First-principles data

SrMg2Bi2 (#164) by DFT (PBEsol) => min. optical phonon freq. at Γ (imag. as negative) 55.13 cm^-1, average lattice thermal conductivity at 300 K 4.245 W/(m K), lattice thermal conductivity perpendicular to the c axis at 300 K 4.218 W/(m K), c-axis lattice thermal conductivity at 300 K 4.299 W/(m K), average lattice thermal conductivity of the isotopically pure crystal at 300 K 4.272 W/(m K)
LaThBeSi3 (#25) by r²SCAN+rVV10 => V/N 20.1 Å³ per atom
Na2CoIrS4 (#12) by r²SCAN+rVV10 => net magnetic moment μ 0.00 μB per atom
rock-salt potassium chloride by DFT (PBEsol) (remark: without LO-TO splitting) => highest phonon wavenumber at q = 0 (without LO–TO splitting) 139 cm^-1; vs measured: highest zone-centre phonon = 145.4 cm⁻¹
colquiriite-type LiSrFeF6 by r²SCAN+U (remark: the magnetic order is undecided) => net magnetic moment μ 0.00 μB per atom
Mn3B10 (#12), double counting: fixed, kelvin: 600 by PBEsol+DMFT at 600 K with a fixed double counting, paramagnetic => gap in the paramagnetic DMFT spectral function 0.0 eV, correlation-induced mass enhancement calculated with DMFT 1.7, γ_DMFT per f.u. 16.6 mJ/(mol K²), max. long-lived local moment mz (DMFT, PM phase) 0.5 Bohr magnetons, maximum DMFT instantaneous local moment √⟨m_z²⟩ 1.83 Bohr magnetons
KPdCrF6 (#9) by r²SCAN+U => ρ_calc 4.09 g/cm^3
Ni2Cu3Al6 (#164) by r2SCAN meta-GGA => V/N 13.2 Å³ per atom